Within DFT (r2SCAN), BaZn₃O₄ [P2₁] is found to have a mean atomic volume of 13.9 Å³/atom. Within SevenNet-l3i5 (machine-learned potential), V2Ru2Pt3Au [Fmmm] is found to have a mean atomic volume of 14.8 Å³/atom. FeTh2Se5 [C2/c] was studied in DFT (r2SCAN), where its mean atomic volume equals 24.7 Å³/atom. Measurements on Mn7SiO12 (I41/acd) find a volume of 10.38 Å³/atom (diffraction). braunite (Mn₇SiO₁₂) was studied in revPBE+D3 (remark: D3 may have made this false), where its mean atomic volume equals 10.7 Å³/atom. Within DFT (r2SCAN), RaPbTeO₆ [P312] is found to have a mean atomic volume of 17.3 Å³/atom. Within hybrid DFT (HSE06), In₆P₄SbAs [Cm] (under biaxial strain of +1.5% in the (010) plane) is found to have a mean atomic volume of 28.2 Å³/atom. Zr3SSe5 [P3m1] was studied in r2SCAN+D3(BJ), where its mean atomic volume equals 25.1 Å³/atom. Sc₂MnCo₃ [R3̄m] was studied in revTPSS, where its mean atomic volume equals 13.3 Å³/atom. Nb₂Ni₂In [P4₂/mnm] was studied in DFT (r2SCAN), where its mean atomic volume equals 15.3 Å³/atom. As measured, HgS (P3221) has a volume of 23.55 Å³/atom (diffraction). Within r2SCAN+rVV10, cinnabar (HgS) [P3221] is found to have a mean atomic volume of 23.8 Å³/atom. ZrAgAl [P6̄2m] was studied in hybrid DFT (HSE06), where its mean atomic volume equals 18.7 Å³/atom. CrAlSi [Fdd2] was studied in DFT (r2SCAN), where its mean atomic volume equals 12.7 Å³/atom. Within r2SCAN+rVV10, AgCrTe2 [R3m] is found to have a mean atomic volume of 25.8 Å³/atom. Zr₆AlGaSe₂ [Amm2] was studied in optPBE-vdW, where its mean atomic volume equals 21.7 Å³/atom. NiPt [Pmma] was studied in DFT (r2SCAN), where its mean atomic volume equals 13.2 Å³/atom. ScPtIn [Pnma] was studied in DFT (r2SCAN), where its mean atomic volume equals 19.8 Å³/atom. Within DFT (r2SCAN), Ca2In3GaTe8 [Pm] (+1.2% biaxial strain in the (010) plane) is found to have a mean atomic volume of 34.8 Å³/atom. As measured, Ba6BiB3S12 (P21/c) has a volume of 25.68 Å³/atom (293 K, diffraction). Within DFT (LDA), Ba6BiB3S12 [P21/c] is found to have a mean atomic volume of 23.7 Å³/atom. Sc₂ZrO [P6₃/mmc] was studied in DFT (r2SCAN), where its mean atomic volume equals 17.5 Å³/atom. In the lab, CsB5O8 (Pbca) shows a volume of 14.02 Å³/atom (diffraction). Within DFT (r2SCAN), HP-CsB₅O₈ is found to have a mean atomic volume of 11.4 Å³/atom. tetragonal W₅Si₃ was studied in HSEsol, where its mean atomic volume equals 14.0 Å³/atom. In experiments on C10H2I2O2S2 (P21/c) at ambient pressure, the volume is 16.37 Å³/atom (93 K, diffraction). Within HSE06+D3(BJ), C₁₀H₂I₂O₂S₂ [P2₁/c] (P = 6 GPa) is found to have a mean atomic volume of 12.7 Å³/atom. When C3S8 (P-1) is measured, the volume is 20.98 Å³/atom (diffraction). C₃S₈ [P1̄] was studied in r2SCAN+D3(BJ), where its mean atomic volume equals 20.5 Å³/atom. Within DFT (r2SCAN), MgAu₅Sb [P4/mmm] is found to have a mean atomic volume of 19.6 Å³/atom.